r2SCAN predicts that TlPO₃ (P2₁/c) (remark: without LO-TO splitting) has a maximum zone-center phonon frequency (no LO-TO splitting) of 1245 cm^-1.
PBEsol gives ordered Si₀.₁Ge₀.₉ (I4̄m2) (-1.6% uniaxial strain along [110]) (remark: without LO-TO splitting) a maximum zone-center phonon frequency (no LO-TO splitting) of 391 cm^-1.
PBEsol predicts that Cu₃Ni₂ (C2/m) (remark: without LO-TO splitting) has a maximum zone-center phonon frequency (no LO-TO splitting) of 274 cm^-1.
EAM (force field) gives TaMo₆ (R3̄m) (-1% biaxial strain in the (0001) plane) (remark: without LO-TO splitting) a maximum zone-center phonon frequency (no LO-TO splitting) of 254 cm^-1.
r²SCAN+U predicts that CoWO3F2 (Cmcm) (remark: without LO-TO splitting) has a maximum zone-center phonon frequency (no LO-TO splitting) of 1000 cm^-1.
BEEF-vdW gives Au₂CdSiSeTe₃ (Cm) (remark: without LO-TO splitting) a maximum zone-center phonon frequency (no LO-TO splitting) of 356 cm^-1.
r2SCAN gives Si (P21/m) (remark: without LO-TO splitting) a maximum zone-center phonon frequency (no LO-TO splitting) of 526 cm^-1. In the lab, Si (Fd-3m) shows a highest zone-centre phonon of 520 cm⁻¹ (Raman scattering).
r2SCAN predicts that KB₃SeO₇ (P2₁/c) (remark: without LO-TO splitting) has a maximum zone-center phonon frequency (no LO-TO splitting) of 1536 cm^-1.
r2SCAN gives SrLa₂Ta₂N₆ (I4/mmm) (remark: without LO-TO splitting) a maximum zone-center phonon frequency (no LO-TO splitting) of 792 cm^-1.
r2SCAN gives Zr₆Pd₇Ga₁₆ (Fm3̄m) (remark: has imaginary modes; without LO-TO splitting) a maximum zone-center phonon frequency (no LO-TO splitting) of 250 cm^-1.
r²SCAN+rVV10 gives Ca₂SnTe₃ (Immm) (remark: without LO-TO splitting) a maximum zone-center phonon frequency (no LO-TO splitting) of 182 cm^-1.
vdW-DF-cx predicts that NdVO4 (I41/amd) (remark: without LO-TO splitting) has a maximum zone-center phonon frequency (no LO-TO splitting) of 881 cm^-1. In the lab, it shows a highest zone-centre phonon of 871.1 cm⁻¹ (Raman).
PBEsol predicts that Sr2Ga2Bi (Cmmm) (remark: without LO-TO splitting) has a maximum zone-center phonon frequency (no LO-TO splitting) of 232 cm^-1.
r²SCAN+rVV10 gives rock-salt PbTe (Fm3̄m) (remark: without LO-TO splitting) a maximum zone-center phonon frequency (no LO-TO splitting) of 35 cm^-1. Experimentally, it has a highest zone-centre phonon of 31.46 cm⁻¹ (rocksalt, 296 K, inelastic neutron scattering).
r²SCAN+U predicts that Pb₃Fe₂F₁₂ (P1̄) (remark: without LO-TO splitting) has a maximum zone-center phonon frequency (no LO-TO splitting) of 583 cm^-1.
SevenNet-l3i5 (machine-learned potential) gives ZrV₂C₂ (Immm) (remark: without LO-TO splitting) a maximum zone-center phonon frequency (no LO-TO splitting) of 669 cm^-1.